Calculated properties

According to r²SCANh, Hg2Mg2Se3Te in P-4m2 (+0.8% biaxial strain in the (100) plane) has a calculated E$_g$^dir of 1.013 eV.
At the DFT-HSE06 level, Cd5SSeTe3 in R3m shows a calculated E$_g$^dir of 1.013 eV.
According to DFT-HSE06, LaNaO$_6$Zr$_2$ in R3 has a calculated E$_g$^dir of 5.679 eV.
At the DFT-HSE06 level, Mg$_3$N$_4$PbSr in Cm shows a calculated E$_g$^dir of 1.360 eV.
At the B3PW91 level, germanium disulphide in P4$_2$/nmc shows a calculated E$_g$^dir of 2.481 eV.
At the DFT-HSE06 level, F$_4$LiRh in Cmmm (+2.4% uniaxial strain along [010]) shows a calculated E$_g$^dir of 4.013 eV, an elastic strain energy of 0.509 meV/atom and a uniaxial stress (tension positive) of 0.511 GPa.
At the ωB97X level, As$_2$B$_4$PSb in Pmm2 (+1% biaxial strain in the (100) plane, other dimensions held) shows a calculated E$_g$^dir of 6.009 eV.
Experimentally, unstrained MoTe2 (P63/mmc) has a smallest direct gap of 1.06 eV (spectroscopic ellipsometry). At the mBJ level, molybdenum(IV) telluride in P$\bar{6}$m2 (+3% biaxial strain in the (0001) plane, other dimensions held) shows a calculated E$_g$^dir of 0.873 eV.
At the WC level, GeMg$_3$S$_4$ in I$\bar{4}$2m (on the lattice of Mg3GeSe4) shows a calculated E$_g$^dir of 2.202 eV.
Experiment gives unstrained TiO2 (anatase, I41/amd) a smallest direct gap of 3.98 eV (experiment quoted from earlier work). According to DFT-PBEsol, anatase titanium(IV) oxide (+1.5% shear strain between [001] and [110]) has a calculated E$_g$^dir of 2.415 eV.
At the evGW0@PBEsol level, the (100) surface of TlGaSe2 in I4/mcm (4.0 Å film) shows a calculated E$_g$^dir of 2.588 eV.
According to GW (G₀W₀@HSE06), GaNaSi in P6$_3$/mmc has a calculated E$_g$^dir of 0.968 eV.
Measurements on unstrained SiO2 (P42/mnm) find an optical gap of 8.75 eV (single crystal, 290 K, optical absorption threshold). At the DFT-HSE06 level, SiO2 in C2 (-1.6% biaxial strain in the (010) plane) shows a calculated E$_g$^dir of 7.556 eV.
According to GW (G₀W₀@HSE06), Ag$_2$BiCl$_6$Na in R3 (at 6 GPa) has a calculated E$_g$^dir of 5.171 eV.
According to DFT-HSE06, AlBa$_2$O$_5$Sc in Imma has a calculated E$_g$^dir of 4.734 eV.
At the ωB97X level, SrHOF in P63mc shows a calculated E$_g$^dir of 11.39 eV.